Calculated properties

Cs3Ca2Cl7 in I4/mmm by HSE06 → calculated minimum vertical gap between the valence and conduction bands 6.66 eV
ytterbium(II) bromide (YbBr2) in Pnnm by HSE06 → calculated minimum vertical gap between the valence and conduction bands 3.18 eV, calculated E_g^SOC 2.56 eV, calculated smallest direct gap including spin–orbit coupling (SOC) 2.56 eV
Cs2Cd2Se2S in C2/m by r2SCAN+rVV10 → calculated minimum vertical gap between the valence and conduction bands 1.82 eV
RbZn2NpBr8 in R-3 by r2SCAN+rVV10 → calculated minimum vertical gap between the valence and conduction bands 1.93 eV, calculated E_g^SOC 1.89 eV
Sr3Al2MoO9 in P-3m1 by r2SCAN → calculated minimum vertical gap between the valence and conduction bands 1.77 eV
Ag7MnF12 in P-1 by HSE06 → calculated minimum vertical gap between the valence and conduction bands 0.51 eV
SrTiGeO5 in C2/c by HSE06 → calculated minimum vertical gap between the valence and conduction bands 4.54 eV, calculated E_g^SOC 4.44 eV
silver orthoperiodate (Ag5IO6) in R-3c, r2SCAN-optimized structure by DD-RSH-CAM with spin-orbit coupling → calculated minimum vertical gap between the valence and conduction bands 1.70 eV [experiment: band gap 1.4 eV (optical)]
BaFeF5 in P2_1/c by HSE06 → calculated minimum vertical gap between the valence and conduction bands 5.12 eV
LiSr4BiTe3 in Pnma by HSE06 → calculated minimum vertical gap between the valence and conduction bands 1.85 eV, calculated E_g^SOC 1.38 eV
Ga2ZrBr6 in P2_1/c by HSE06 → calculated minimum vertical gap between the valence and conduction bands 2.83 eV, calculated E_g^SOC 2.78 eV
Ca2VN3 in C2/c by HSE06 → calculated minimum vertical gap between the valence and conduction bands 2.83 eV, calculated E_g^SOC 2.74 eV
Rb2TlTiI6 in P-1 by HSE06 → calculated minimum vertical gap between the valence and conduction bands 2.42 eV, calculated E_g^SOC 2.25 eV
Na2TiCl4 in Pbam by HSE06 → calculated minimum vertical gap between the valence and conduction bands 2.97 eV
PrSF in P4/nmm by HSE06 (remark: 4f levels left out) → calculated minimum vertical gap between the valence and conduction bands 2.17 eV [experiment: optical gap 2.6 eV (tetragonal, PbFCl type, diffuse reflectance)]
GaF2 in C2/c by HSE06 → calculated minimum vertical gap between the valence and conduction bands 3.67 eV, calculated E_g^SOC 3.67 eV
α-NaFeO2-type SrHfN2 by HSE06 → calculated minimum vertical gap between the valence and conduction bands 1.85 eV, calculated E_g^SOC 1.13 eV, calculated smallest direct gap including spin–orbit coupling (SOC) 1.78 eV
BeCdSn2As4 in I-42m by HSE06 → calculated minimum vertical gap between the valence and conduction bands 0.67 eV, calculated E_g^SOC 0.55 eV, calculated smallest direct gap including spin–orbit coupling (SOC) 0.55 eV
hafnium pyroarsenate (HfAs2O7) in C2/c by HSE06 → calculated minimum vertical gap between the valence and conduction bands 6.01 eV, calculated E_g^SOC 6.01 eV, calculated smallest direct gap including spin–orbit coupling (SOC) 6.01 eV
KLa2CuS4 in Cmcm by HSE06 → calculated minimum vertical gap between the valence and conduction bands 2.05 eV, calculated E_g^SOC 1.99 eV
C4H8N10O4 in P21/c by HSE06 → calculated minimum vertical gap between the valence and conduction bands 5.14 eV, calculated E_g^SOC 5.14 eV
As2Te2Se in P2_1 by HSE06 → calculated minimum vertical gap between the valence and conduction bands 1.20 eV
PbCl6F2 in P-1 by HSE06 → calculated minimum vertical gap between the valence and conduction bands 2.34 eV, calculated E_g^SOC 1.91 eV, calculated smallest direct gap including spin–orbit coupling (SOC) 2.37 eV
CuAs2 in P2_1/c by HSE06 → calculated minimum vertical gap between the valence and conduction bands 1.21 eV, calculated E_g^SOC 1.08 eV
CuScOS in P2221 by HSE06 → calculated minimum vertical gap between the valence and conduction bands 2.66 eV, calculated E_g^SOC 2.54 eV
K3NaBr4 in Cmmm by HSE06 → calculated minimum vertical gap between the valence and conduction bands 5.53 eV, calculated E_g^SOC 5.35 eV, calculated smallest direct gap including spin–orbit coupling (SOC) 5.35 eV
RuGa2 in Fddd by r2SCANh → calculated minimum vertical gap between the valence and conduction bands 1.59 eV
C12H14CuN4O5 in C2 by HSE06 → calculated minimum vertical gap between the valence and conduction bands 3.40 eV
CuGe3SbSe5 in P3m1 by HSE06 → calculated minimum vertical gap between the valence and conduction bands 0.53 eV, ρ 5.79 g/cc, energy above the lowest-energy combination of other phases 113 meV per atom
HgBe3Te4 in C2 by HSEsol → calculated minimum vertical gap between the valence and conduction bands 2.51 eV, calculated E_g^SOC 2.11 eV, ρ 6.29 g/cc, energy above the lowest-energy combination of other phases 23 meV per atom
Cm2SeCl4 in C2/c by HSE06 → calculated minimum vertical gap between the valence and conduction bands 4.24 eV, calculated E_g^SOC 3.83 eV
Ce3CuSiS7 in P6_3 by HSE06 → calculated minimum vertical gap between the valence and conduction bands 2.79 eV